Calculated properties

ZnPdTi₄ [P4/mmm] / DFT (r2SCAN) / minimum titanium–zinc bond distance d_min 2.73 Å / minimum titanium–palladium bond distance d_min 2.74 Å
TlGdS₂ [R3̄m], sulfur-site phosphorus, 25% P doping / DFT (PBEsol) (remark: doubtful) / total spin moment per cell 13.91 μ_B / largest atomic spin magnetic moment 6.919 μ_B
powellite (calcium molybdenum oxide), calcium-site lithium / r²SCAN with HSE06 band edges / (+/0) charge transition level above the VBM 0.92 eV / (+/0) charge transition level below the CBM 3.97 eV / (0/-) charge transition level above the VBM 0.94 eV / (0/-) charge transition level below the CBM 3.94 eV
cubic Sc2O3 [Ia-3] / GW (G₀W₀@r²SCAN) / calculated energy gap 6.48 eV; vs observed: band gap = 6.0 eV (approximate)
Mg₂Ge₃O₈ [P6₃mc], neutral missing oxygen atom (next to 3 Ge and 1 Mg), supercell of 26 atoms / revTPSS / calculated largest energy gap near the Fermi level 1.592 eV / calculated gap between the highest occupied and lowest unoccupied levels 1.592 eV
ZrCuLiSeS₂ [Cmcm] / DFT (r2SCAN) / mean atomic volume 19.2 Å³/atom
Cu₂LiPSe₄ [I4̄2m] / DFT (r2SCAN) / ab-plane effective electron mass 0.85 m0 / electron effective mass along [001] 9.9 m0
RuCoAl [Cmcm], +0.8% biaxial strain in the (001) plane / DFT (r2SCAN) / lowest optical phonon frequency at Γ (imaginary shown as negative) 36.52 cm-1
Sr6GaN5 [P63/mcm], (10-11) surface, ending in half a plane of GaN over Sr, from the bulk band edges / DFT (r2SCAN) / conduction band minimum below the vacuum level 2.05 eV
Sn (100)/anatase-type TiO₂ (101) stack / r²SCAN+rVV10 / vertical distance across the interface 2.38 Å
Rh₆La₄O₁₉ [I23] / DFT (r2SCAN) / EFG Vzz (La) 5.10 ×10²¹ V/m² / quadrupole asymmetry parameter for lanthanum 0.00 / size of the La NMR quadrupolar coupling CQ 25.4 MHz / highest La NQR frequency 5.45 MHz / EFG Vzz (Rh) -6.86 ×10²¹ V/m² / quadrupole asymmetry parameter for rhodium 0.42
C₁₀H₁₂N₆O₂ [P2₁/c] / r²SCAN+rVV10 / electron effective mass for density of states calculations 6.4 m0 / conduction-band effective DOS at room temperature 4e+20 cm^-3 / energy separation between the two lowest conduction bands 0.00 eV / valence-band hole effective mass 4.0 m0 / hole DOS mass mdh 5.5 m0 / Nv at room temperature 3.2e+20 cm^-3
CaMgTiO4 [Pnma] / DFT (r2SCAN) / stabilization energy due to electron self-trapping 1.05 eV / self-trapped electron level depth 2.30 eV / depth of the self-trapped electron level on Ti 2.30 eV
Ni3CoF8 [C222] / r²SCAN+U / distance to the convex hull 100 meV/atom / ρ 4.30 g/cm³
MgGeSb2O8 [C2/m] / hybrid DFT (HSE06) (remark: doubtful: two programs disagree under PBEsol) / calculated energy gap 2.65 eV
C₁₄H₂₀Cl₂N₂Na₂O₇S₂ [C2] / DFT (r2SCAN) (remark: signs depend on the cell's orientation) / SHG coefficient d22 -0.50 pm/V / SHG coefficient d23 0.46 pm/V / SHG coefficient d16 0.02 pm/V / SHG coefficient d14 0.01 pm/V
Zr6TaIr5 [Cmmm] / DFT (r2SCAN) / reflectance (λ = 450 nm) 54 % / reflectance (λ = 550 nm) 59 % / reflectance (λ = 633 nm) 61 % / reflectance (λ = 650 nm) 62 %
tetragonal thallium indium selenide [I4/mcm] / r²SCAN+rVV10 / EFG Vzz (Tl) 2.82 ×10²¹ V/m² / quadrupole asymmetry parameter for thallium 0.00 / EFG Vzz (In) -4.07 ×10²¹ V/m² / quadrupole asymmetry parameter for indium 0.00 / size of the In NMR quadrupolar coupling CQ 75.9 MHz / highest In NQR frequency 12.7 MHz
rutile titania [P4₂/mnm], titanium-site silver / r²SCAN with HSE06 band edges / (2-/3-) charge transition level above the VBM 1.86 eV / (2-/3-) charge transition level below the CBM 1.53 eV
Hf₃GeN [Cmcm] / the Boltzmann equation for a metal (on r²SCAN's electron-phonon coupling, with PBEsol's spin-orbit correction) / electron MFP at room temperature (r²SCAN, incl. SOC correction if any) 5.8 nm / intrinsic (phonon-limited) resistivity ρ at room temperature 36.74 μΩ·cm / 300 K resistivity of 8-nm-wide square nanowires from r2SCAN, corrected for spin-orbit interaction where applicable 28.4 μΩ·cm / r2SCAN Drude scattering time τ of electrons at room temperature, including any SOC correction 12.5 fs / resistivity along the most resistive direction divided by that along the least resistive (r²SCAN, any spin-orbit correction included) 3.80 / phonon-limited resistivity at room temperature along the most conductive direction (r2SCAN, with any spin-orbit correction) 20.05 μΩ·cm
Sc5Zn4Al [P4/mmm] / DFT (PBEsol) / density of states N(E) averaged over approximately EF ± 0.2 eV 0.838 states/eV per atom / shear modulus (VRH average) 48.24 GPa / VRH Young's modulus 121.3 GPa / C11 117.4 GPa / C12 64.49 GPa / C13 69.23 GPa
Co electrode on a-HfO₂ / r²SCAN with HSE06 band edges (remark: a learned potential made the glass; doubtful) / hole barrier height 3.575 eV
K₂CsBP₂ [C2/c] / r²SCAN+rVV10 / number of 5p electrons per cesium atom in filled states 5.9 / occupied Cs 5p band center relative to the valence band maximum -8.96 eV / number of 3p electrons per potassium atom in filled states 6.0 / occupied K 3p band center relative to the valence band maximum -14.42 eV / number of 2p electrons per boron atom in filled states 2.6 / number of 3p electrons per phosphorus atom in filled states 4.2
forsterite (Mg2SiO4) [Pnma], electrons / HSE06 + SOC / S (300 K, doping 1e+18 cm⁻³) -382 μV/K / S (300 K, doping 1e+19 cm⁻³) -193 μV/K / S (300 K, doping 1e+20 cm⁻³) -58 μV/K
Ca₅P₈ [C2/m] / r²SCAN + SOC / intrinsic Seebeck coefficient at 900 K -326 μV/K
ZrPm₃Rb₃S₈ [R3̄m] / r²SCAN+rVV10 (remark: 4f levels left out) / distance to the convex hull 18 meV/atom / ρ 3.92 g/cm³
alpha-Gd₂NCl₃, for T = 300 K / DFT (r2SCAN) / median group velocity of heat-carrying phonons along the direction of highest thermal conductivity 2.3 km s⁻¹ / τ_median of heat carriers along the axis of largest κ 2.0 ps
Sn₆Cu₅Au [R3̄] / r²SCAN+SOC / density of states N(E) averaged over approximately EF ± 0.4 eV 0.316 states/eV per atom
CuZrTiO5 [P212121] / r²SCAN+U+rVV10 / calculated minimum direct band gap 2.40 eV
Ni₄MnZr [F4̄3m] / DFT (r2SCAN) / density of states at the Fermi level 0.62 per eV per atom
Fe2RuGe [F-43m] / r²SCAN + SOC / magnetic polarization J (spin only) 1.26 T
orthorhombic bismuth orthotantalate / AM05 / a 5.671 Å / b-axis lattice constant 11.795 Å / lattice parameter c 4.987 Å; vs observed: a = 5.638, b = 11.773, c = 4.961 Å (diffraction, on the paper's own axes)